{"compound": "zircon-type YVO4", "method": "HSE06", "calculated band gap [eV]": 4.49, "experiment": "optical gap = 3.78 eV (at an unstated temperature, by optical absorption, on a single crystal)"}
{"compound": "rhombohedral Pb3ZnSe2Te2", "space_group": "No. 160", "method": "B3LYP", "calculated band gap [eV]": 0.91}
{"compound": "monoclinic Li4CuNi3O8", "space_group": "No. 12", "method": "r2SCAN+U", "calculated band gap [eV]": 0.38}
{"compound": "triclinic C20H10F8O4", "space_group": "No. 2", "method": "HSE06", "calculated band gap [eV]": 3.29}